Computed values

formula, symmetry, theory, result, experimental value
dimagnesium nickel tetrahydride, C2/c, r2SCAN meta-GGA, cell volume per atom 9.5 Å3/atom, Mg2NiH4 (C2/m): volume 9.81 Å³/atom (diffraction)
LuBiO3, R3c, DFT (PBEsol), second-order elastic constant C44 37.31 GPa; isotropic Poisson ratio (VRH) 0.340; polycrystalline longitudinal sound velocity 3.779 km/s; polycrystalline transverse sound velocity 1.859 km/s; Debye temperature derived from elastic moduli 252.8 K, -